When Ni2Fe (space group Cmcm) is calculated with r2SCAN meta-GGA, the largest atom-resolved magnetic moment is 3.06 Bohr magnetons, the magnetization is 1.50 T, the absolute spin polarisation at the Fermi level is 47 % and the energy advantage of parallel spin alignment over the best alternative arrangement is 48 meV per magnetic atom. In the lab, Ni2Fe (alloy, Fm-3m) shows a saturation moment per atom of 1.444 μB (2 K, SQUID).

When TaCuSr2O6 (space group Fm-3m) is calculated with r2SCAN+U, the largest atom-resolved magnetic moment is 1.04 Bohr magnetons, the magnetization is 0.00 T and the energy advantage of parallel spin alignment over the best alternative arrangement is -104 meV per magnetic atom.

When pyrochlore gadolinium titanate is calculated with r2SCAN meta-GGA, the largest atom-resolved magnetic moment is 6.82 Bohr magnetons, the magnetization is 0.00 T and the energy advantage of parallel spin alignment over the best alternative arrangement is -3 meV per magnetic atom. As measured, Gd2Ti2O7 (Fd-3m) has an ordered moment of 6.7 μB (for Gd, give or take 0.1, the largest, on the ordered three quarters of sites, at 0.03 K, by neutron diffraction, on a powder).

When RbIrF6 (space group R-3m) is calculated with r2SCAN meta-GGA, the largest atom-resolved magnetic moment is 0.91 Bohr magnetons, the magnetization is 0.00 T and the energy advantage of parallel spin alignment over the best alternative arrangement is -3 meV per magnetic atom.

When RuCr2S5 (space group C2/c) is calculated with r2SCAN+rVV10, the largest atom-resolved magnetic moment is 2.51 Bohr magnetons, the magnetization is 0.00 T, the absolute spin polarisation at the Fermi level is 0.00 % and the energy advantage of parallel spin alignment over the best alternative arrangement is -21 meV per magnetic atom.

We ran r2SCAN+U on V2ZrO4 (space group Cmmm) and found that its largest atom-resolved magnetic moment is 2.19 Bohr magnetons, its magnetization is 0.00 T and its energy advantage of parallel spin alignment over the best alternative arrangement is -182 meV per magnetic atom.

We ran r2SCAN meta-GGA on CoFe3Sc2 (space group P-43m) and found that its largest atom-resolved magnetic moment is 2.56 Bohr magnetons, its magnetization is 0.90 T, its absolute spin polarisation at the Fermi level is 20 % and its energy advantage of parallel spin alignment over the best alternative arrangement is 156 meV per magnetic atom.

When Li4MgFe4Co2SiAs5 (space group Cmm2) is calculated with r2SCAN meta-GGA, the largest atom-resolved magnetic moment is 2.59 Bohr magnetons, the magnetization is 0.00 T and the absolute spin polarisation at the Fermi level is 0.00 %.

When Al2Co3FeMoHf (space group Pmm2) is calculated with DFT (PBEsol), the largest atom-resolved magnetic moment is 0.84 Bohr magnetons, the magnetization is 0.34 T, the absolute spin polarisation at the Fermi level is 90 % and the energy advantage of parallel spin alignment over the best alternative arrangement is 11 meV per magnetic atom.

When W7Li5Si4N18 (space group P3m1) is calculated with r2SCAN meta-GGA (remark: the magnetic order is undecided), the largest atom-resolved magnetic moment is 0.16 Bohr magnetons, the magnetization is 0.05 T, the absolute spin polarisation at the Fermi level is 27 % and the energy advantage of parallel spin alignment over the best alternative arrangement is 0.0 meV per magnetic atom.

We ran r2SCAN meta-GGA on Co2Ni (space group Fd-3m) and found that its largest atom-resolved magnetic moment is 2.00 Bohr magnetons, its magnetization is 1.53 T, its absolute spin polarisation at the Fermi level is 68 % and its energy advantage of parallel spin alignment over the best alternative arrangement is 127 meV per magnetic atom.

When CrBF5 (space group C2/c) is calculated with r2SCAN meta-GGA (remark: the magnetic order is undecided), the largest atom-resolved magnetic moment is 3.08 Bohr magnetons, the magnetization is 0.49 T and the energy advantage of parallel spin alignment over the best alternative arrangement is 1 meV per magnetic atom.

We ran r2SCAN meta-GGA on Hf2CrCo20B6 (space group Fm-3m) (remark: the magnetic order is undecided) and found that its largest atom-resolved magnetic moment is 2.64 Bohr magnetons, its magnetization is 1.13 T, its absolute spin polarisation at the Fermi level is 23 % and its energy advantage of parallel spin alignment over the best alternative arrangement is 1.2 meV per magnetic atom.

We ran r2SCAN meta-GGA on tantalum dinitride (TaN2) (space group P-6m2) and found that its largest atom-resolved magnetic moment is 0.28 Bohr magnetons, its magnetization is 0.00 T, its absolute spin polarisation at the Fermi level is 0.00 % and its energy advantage of parallel spin alignment over the best alternative arrangement is -59 meV per magnetic atom.

We ran r2SCAN meta-GGA on NiFeTi2 (space group Fm-3m) and found that its largest atom-resolved magnetic moment is 1.59 Bohr magnetons, its magnetization is 0.23 T, its absolute spin polarisation at the Fermi level is 22 % and its energy advantage of parallel spin alignment over the best alternative arrangement is 15.1 meV per magnetic atom.

When Sn2Al2La3 (space group Immm) is calculated with r2SCAN+rVV10, the largest atom-resolved magnetic moment is 0.20 Bohr magnetons, the magnetization is 0.00 T, the absolute spin polarisation at the Fermi level is 0.00 % and the energy advantage of parallel spin alignment over the best alternative arrangement is -7 meV per magnetic atom.